Calculated properties

With r²SCAN, we obtain for ScAgO2 in P63/mmc a bulk modulus of 136 GPa.

With r²SCAN, we obtain for CaCuSF in P4/nmm, tetragonal a magnetic moment of 0.00 μB per atom.

Calculations on VMn5Ga2 in I4/mmm with r²SCAN yield a site moments (V) of -2.04 μB and a site moments (Ga) of -0.12 μB.

Calculations on YHfTiIr2 in I-4m2, tetragonal with r²SCAN yield a reflectance (450 nm) of 42 %, a reflectance (550 nm) of 43 %, a reflectance (633 nm) of 50 % and a reflectance (650 nm) of 50 %.

With r²SCAN+U, we obtain for LaNiIrO6 in P312, trigonal an energy above hull of 42 meV/atom, a density of 6.89 g/cm³ and a formation energy with spin-orbit coupling of -1.731 eV/atom.

Calculations on Pb2ZrF8 in Pnma with r²SCAN yield a mean Bader charge (Pb) of 1.66 e, a mean Bader charge (Zr) of 2.87 e and a mean Bader charge (F) of -0.77 e.

With r²SCAN+rVV10, we obtain for C8H8CoN4O2S2 in P21/c a magnetic moment of 0.00 μB per atom.

With r²SCAN+DMFT at 600 K with a fixed double counting, we obtain for LuFeC2 in Amm2, orthorhombic (double counting: fixed, bands: r2scan, kelvin: 600) a magnetic ions' share of the states at the poorer edge of the gap by DMFT, taken as 0 if there is no gap or a wide band sets it of 0.00 %.

Calculations on PdSi31B16P16 in C2, monoclinic with HSE yield a calculated band gap of 0.53 eV.

Calculations on MgV2O6 in Amm2 with r²SCAN yield a hole mass (along a) of 1.4 m_e, a hole mass (along c) of 12 m_e and a hole mass (along b) of 37 m_e.

Calculations on R-3m Bi2Se3(0001) on Pnma Bi2S3(100) with r²SCAN+rVV10 yield a work of separation of 0.250 J/m², a shortest distance across of 3.23 Å and an interface dipole of -0.00818 eV.

With vdW-DF-C09, we obtain for CoNi5Cu4 in P4/mmm, tetragonal (remark: doubtful) a spin polarisation near the Fermi level of -34.47 %.

With r²SCAN, we obtain for Ti2TaAg in P4/mmm, tetragonal a unscreened plasma energy of free electrons of 3.53 eV, a least unscreened plasma energy over polarisations of 2.59 eV, a lowest plasmon of 13.66 eV, a plasmonic quality −ε1/ε2 at 633 nm of 0.38, a sunlight absorbed by an opaque piece of 38 % and a daylight through a 10 nm film of 23 %.

With r²SCAN, we obtain for Ag2AuGaF6 in C2/m, monoclinic an electron Frohlich coupling of 2.96, an electron polaron binding of 102 meV, an electron polaron mass of 1.9 m_e, a hole Frohlich coupling of 5.31, a hole polaron binding of 192 meV and a mean longitudinal polar phonon of 34 meV.

With r²SCAN+rVV10, we obtain for Cu2AuTaTe4 in P-42m a volume of 27.0 Å³ per atom.

With r²SCAN, we obtain for Ni3GeAs in Pmmn, orthorhombic a calculated band gap of 0.00 eV.

Calculations on K4Mg3H10 in I4/mmm with r²SCAN+rVV10 yield a volume of 13.7 Å³ per atom.

Calculations on Ti2SnMoS8 in Pmm2 with r²SCAN+rVV10 yield a reflectance at 589 nm of 34.40 %, a refractive index at 589 nm of 3.193, a refractive index at 193 nm of 1.851 and an extinction coefficient at 193 nm of 1.909.

Calculations on Ti2RhAl3 in P6_3/mmc, hexagonal with r²SCAN yield a permittivity at 633 nm (ε1) of -3.1 and a permittivity at 633 nm (ε2) of 24.

Calculations on CuSbF6 in R-3 with r²SCAN+D3(BJ) yield a density of 4.584 g/cm³, a mean distance to the nearest neighbour of 1.960 Å, a lattice constant a of 5.116 Å, a lattice constant c of 14.35 Å and a shortest distance from Cu to another atom of 2.103 Å. In the lab, CuSbF6 (R-3) shows a = 5.304, c = 14.53 Å (single crystal, single-crystal XRD).

With r²SCAN, we obtain for Ag2BeSnS4 in I-4, tetragonal a percent change of axes for 1 percent of volume (a) of 0.28 and a percent change of axes for 1 percent of volume (c) of 0.44.

Calculations on Mo2Mn4Zn3C3 in C2/c, monoclinic with r²SCAN yield a mean Bader charge (Mo) of 0.98 e, a mean Bader charge (Mn) of 0.77 e, a mean Bader charge (Zn) of -0.24 e and a mean Bader charge (C) of -1.45 e.

With r²SCAN with HSE06 band edges, we obtain for an indium-site vacancy (VIn) in Cu2In2SeS3 in C2, monoclinic (under the most favorable growth conditions for the defect) (remark: further charges may be stable) a formation energy with Fermi level at valence band top (charge 0) of 2.47 eV, a formation energy with Fermi level at valence band top (charge -1) of 2.69 eV, a formation energy with Fermi level at valence band top (charge -2) of 3.53 eV and a formation energy with Fermi level at valence band top (charge -3) of 4.28 eV.

With HSE06 with spin–orbit coupling, we obtain for electrons in InAl3Te4 in P63mc a Seebeck coefficient at 600 K (doping 1e+18 per cm³) of -625 μV/K, a Seebeck coefficient at 600 K (doping 1e+19 per cm³) of -428 μV/K, a Seebeck coefficient at 600 K (doping 1e+20 per cm³) of -239 μV/K and a Seebeck coefficient at 600 K (doping 1e+21 per cm³) of -91 μV/K.

With r²SCAN, we obtain for Fe2Pd3Pt2 in C2/m, monoclinic a sizes of spin moments (with spin-orbit coupling, Fe) of 3.45 μB, a sizes of spin moments (with spin-orbit coupling, Pd) of 0.26 μB, a sizes of spin moments (with spin-orbit coupling, Pt) of 0.42 μB and a net spin moment (with spin-orbit coupling) of 8.24 μB per formula unit.

With mTASK, we obtain for BiScS3 in P2_1/m, monoclinic an electron effective mass of 0.96 electron masses.

Calculations on Hf2B3 in Cmcm, orthorhombic (partner: Cu(001)) with r²SCAN+rVV10 yield a work of adhesion to Cu(001) by r2SCAN+rVV10 of 3.34 J/m², a wetting ratio with Cu(001) by r2SCAN+rVV10 of 0.82 and an energy of the interface with Cu(001) by r2SCAN+rVV10 of 1.22 J/m².

Calculations on C8H8OS2 in P-1 with r²SCAN+rVV10 yield a calculated band gap of 2.14 eV.

Calculations on Nb6PdPt in I4/mmm, tetragonal with r²SCAN yield a formation energy of -0.23 eV per atom.

With r²SCAN, we obtain for VFePd4 in P4/mmm, tetragonal a nearest neighbours (Fe–Pd) of 2.63 Å and a nearest neighbours (V–Pd) of 2.68 Å.

Calculations on an oxygen self-interstitial (O_i) in HfZrO4 in P2_1, monoclinic with r²SCAN with HSE06 band edges yield a zero phonon line (electron capture at charge 0) of 3.14 eV and a classical barrier to nonradiative capture (electron capture at charge 0) of 0.01 eV.

With r²SCAN+U, we obtain for BaCeCl4 in C2/c a field gradient Vzz (Ba) of 5.90 ×10²¹ V/m², a field gradient's asymmetry (Ba) of 0.34, a quadrupole coupling size (Ba) of 33.6 MHz and a highest NQR line (Ba) of 17.1 MHz.